1. rock-salt PbSe (Fm-3m): HSE06@PBE calculated E_g 0.54 eV; vs experiment: band gap 0.26 eV (295 K, optical absorption edge)
2. monoclinic K2VF5·H2O (C2/c, #15): r2SCAN+U calculated E_g 1.83 eV